Tl2Cu3PdF12 (space group C2); r²SCAN; net magnetic moment μ: 0.00 μB per atom
baddeleyite-type scandium oxyfluoride(11-1), terminated by F over O, from the bulk band edges; HSE06; CBM depth below vacuum: 1.53 eV
AuIn2 (space group #225); PBEsol; lowest Γ-point phonon frequency excluding acoustic modes (imaginary reported as negative): 116.4 cm⁻¹
Fm-3m HoAs(100) on Fm-3m CaS(100), fit 2; r²SCAN+rVV10 (remark: this method failed a lab check: work of separation); interface separation energy: 0.458 J m-2
Nb2AlC MAX phase (space group #194); r²SCAN; dω/dP of the highest-frequency phonon: 3.3 cm-1/GPa; −d ln ω_max/d ln V: 0.96; minimum of −∂ln ωi/∂ln V over modes with ωi ≥ 50 cm-1: 0.96; bulk modulus B: 183 GPa [observed: bulk modulus = 165 GPa (polycrystal, ultrasonic speeds of sound)]
Cs2Pu3O8(TeO3)2 (space group #2); r²SCAN; E_above_hull: 28 meV atom⁻¹; E_coh per atom: 4.88 eV per atom; calculated density: 6.05 g cm⁻³; formation energy per atom including spin-orbit coupling: -2.284 eV per atom
a-O0.6364Zr0.1818Al0.1818, boron interstitial (B_i), mean across sites; HSE06 (remark: this method missed its lab check; a learned potential made the glass; only 3 of 6 sites gave a value); +2 → +3 charge transition level above the valence band top, atoms fixed in the relaxed structure of charge state +2: 2.40 eV; vertical defect level below Ec, charge state +2 to +3: 2.99 eV
YCuGa2 (space group #63); r²SCAN; number of electrons in occupied 4p states per Ga atom: 2.4; normalized first moment of the occupied Ga 4p projected density of states about EF: -3.15 eV
K2RuBr4Cl2 (space group #12); r²SCAN+rVV10; antiferromagnetic-to-paramagnetic transition temperature: 51 K; TMF: 67 K; Weiss temperature θW: -67 K; magnon bandwidth W: 18 meV; largest spin-wave velocity: 12 km s⁻¹; lowest magnon velocity: 9.3 km s⁻¹
Sc4TiCd5 (space group P4/mmm); PET-OMat-S (machine-learned potential); average volume per atom: 21.6 Å^3/atom
Y3Co3Si7 (space group #38); r²SCAN; SC transition temperature (mu star = 0.10): 6.9 K; SC transition temperature (mu star = 0.16): 4.0 K
MoNCl3 (molybdenum nitride trichloride) (space group #2); r²SCAN+rVV10; stiffness matrix element C24: -2.6 GPa; stiffness matrix element C25: -0.7 GPa; stiffness matrix element C26: -5.9 GPa; stiffness matrix element C34: -3.1 GPa; stiffness matrix element C35: -4.4 GPa; stiffness matrix element C36: 1.5 GPa
Ti2N3H2(0001) (space group #166); r²SCAN+D4; WF: 2.49 eV
Zr4CNS2 (space group #164); r²SCAN; average net Bader charge per Zr atom: 1.76 e; average net Bader charge per C atom: -2.21 e; average net Bader charge per N atom: -1.99 e; average net Bader charge per S atom: -1.42 e
ScRu6Ga5 (space group Immm); r²SCAN; d ln μ/d ln V of the magnetic moment μ: 4.00; incompressibility K: 206 GPa
LiPbGdSe3 (space group C2/m); HSE06; theoretical energy gap: 2.03 eV
Cs2RbBiTe3 (space group #198); r²SCAN+rVV10; average volume per atom: 47.1 Å^3/atom
Y6Ir2O (space group #14); r²SCAN; average net Bader charge per Y atom: 1.34 e; average net Bader charge per Ir atom: -3.24 e; average net Bader charge per O atom: -1.55 e
Hg2SnGeP4 (space group #82); r²SCANh; average volume per atom: 23.7 Å^3/atom
Ir3Zn5 (space group I4/mmm); r²SCAN; interband contribution to ε2 at 3 eV: 11; interband contribution to ε2 at 5 eV: 7.3
Ge13Se3 (space group #63), temperature: 300; Boltzmann equation in r²SCAN; mean phonon Γ/ω (r2SCAN, 300 K): 0.7 %; relative coherence contribution to the lattice thermal conductivity at 300 K (BTE, r2SCAN): 4.08 %
interface between erbium antimonide and β-Ga2O3(100); r²SCAN with HSE06 band edges (remark: this method failed its lab check; 4f levels left out); ΦBn: 0.20 eV; ΦBp: 3.98 eV
CrRh3 (space group Pm-3m), spins tetrahedral; r²SCAN; near-Fermi-level density of states (DOS, window half-width ≈ 0.4 eV): 1.071 states/eV per atom; max. atomic spin moment ms: 2.582 Bohr magnetons
Pd5AlI2 (space group I4/mmm); r²SCAN+rVV10; number of electrons in occupied 4d states per Pd atom: 9.3; normalized first moment of the occupied Pd 4d projected density of states about EF: -2.80 eV; number of electrons in occupied 3p states per Al atom: 1.9; normalized first moment of the occupied Al 3p projected density of states about EF: -4.09 eV; number of electrons in occupied 5p states per I atom: 5.1; normalized first moment of the occupied I 5p projected density of states about EF: -3.78 eV
YCo3 (space group R-3m); r²SCAN; average volume per atom: 16.7 Å^3/atom
KNaZnP2O7 (space group #14); r²SCAN + SOC; SOC-induced valence-band spin splitting: 0.00 meV; spin-splitting coefficient αVB: 0.00 eV Å; energy separation of the spin-split conduction bands: 0.00 meV; CB spin-splitting coefficient α: 0.00 eV Å
Sr2Al3Ge4 (space group #64); r²SCAN; unscreened Drude plasma energy: 3.56 eV; lowest bare plasma energy over all polarisations: 2.16 eV; lowest plasmon energy: 14.12 eV; solar energy absorption of an opaque layer: 39 %; daylight transmission at 10 nm thickness: 16 %; energy width ΔE of the hyperbolic window: 0.00 eV
CrFe (space group P4/nmm); r²SCAN; largest spin magnetic moment in an atom-centered sphere: 2.72 Bohr magnetons
amorphous Hf0.6Sc0.4O1.31N0.33/gallium nitride; r²SCAN with hybrid band edges (remark: a learned potential made the glass; this method failed a lab check: barrier for electrons); conduction band offset (CBO, Hf0.6Sc0.4O1.31N0.33 relative to GaN): 1.316 eV
HfTi7B4N4 (space group #8); PBEsol; theoretical energy gap: 0.00 eV
MnRhPdAl (space group #119); r²SCAN; absolute value of eQV_zz/h at the aluminum nucleus: 0.852 MHz; highest-frequency Al NQR line: 0.256 MHz
Y2ZnS4 (space group Pnma), Zn vacancy; r²SCAN with HSE06 band edges; E(3+/4+) - E_VBM: 0.11 eV; E_CBM - E(3+/4+): 3.27 eV; E(2+/3+) - E_VBM: 0.14 eV; E_CBM - E(2+/3+): 3.24 eV; E(1−/2+) - E_VBM: 0.75 eV; E_CBM - E(1−/2+): 2.63 eV